{"compound": "LiMgGeO2(BO3)", "space_group": "Pbam", "method": "r2SCAN+rVV10", "bulk modulus [GPa]": 158}
{"compound": "Li2RhGa", "space_group": "F-43m, no. 216", "method": "r²SCAN", "bulk modulus [GPa]": 90}
{"compound": "CuGe12Si16P3", "space_group": "P1, no. 1", "method": "r²SCAN", "bulk modulus [GPa]": 86}
{"compound": "MgZn5S2Te4", "space_group": "P3m1, no. 156", "method": "MACE-MPA-0 (machine-learned potential)", "bulk modulus [GPa]": 44}
{"compound": "pyrite-type SiN2", "observed": "bulk modulus = 354 GPa", "method": "r²SCAN", "bulk modulus [GPa]": 352}
{"compound": "Sc4Ni2In5", "space_group": "P2/m, no. 10", "method": "r²SCAN", "bulk modulus [GPa]": 79}
{"compound": "La2ZrRh4Sb3", "space_group": "P-4m2", "method": "r²SCAN", "bulk modulus [GPa]": 113}
{"compound": "YNi4B2", "space_group": "P42/mnm", "method": "r²SCAN", "bulk modulus [GPa]": 202}
{"compound": "CaLa3Ir8", "space_group": "R3m, no. 160", "method": "r²SCAN", "bulk modulus [GPa]": 184}
{"compound": "ordered CuMgHg1.5Cd0.5GaTe5", "space_group": "C2, no. 5", "method": "r²SCAN", "bulk modulus [GPa]": 44}
{"compound": "Fe2RhPt6", "space_group": "C2/m, no. 12", "method": "r²SCAN", "bulk modulus [GPa]": 242}
{"compound": "RbSrCl3", "space_group": "Pnma", "method": "r2SCAN+rVV10", "bulk modulus [GPa]": 23}
{"compound": "Sc3MnAl3Si2", "space_group": "P-62m, no. 189", "method": "r²SCAN", "bulk modulus [GPa]": 102}
{"compound": "rhodochrosite (MnCO3)", "space_group": "R-3c, no. 167", "observed": "bulk modulus = 107 GPa", "method": "B3LYP, Reuss's bound, as under hydrostatic pressure", "bulk modulus [GPa]": 99}
{"compound": "α-ZrCr2", "observed": "bulk modulus = 162 GPa (C15)", "method": "PET-OMat, Reuss's bound at 300 K, on a structure that the potential relaxed and DFT didn't", "bulk modulus [GPa]": 163}
{"compound": "PrGa2", "space_group": "P6/mmm, no. 191", "method": "r²SCAN", "bulk modulus [GPa]": 76}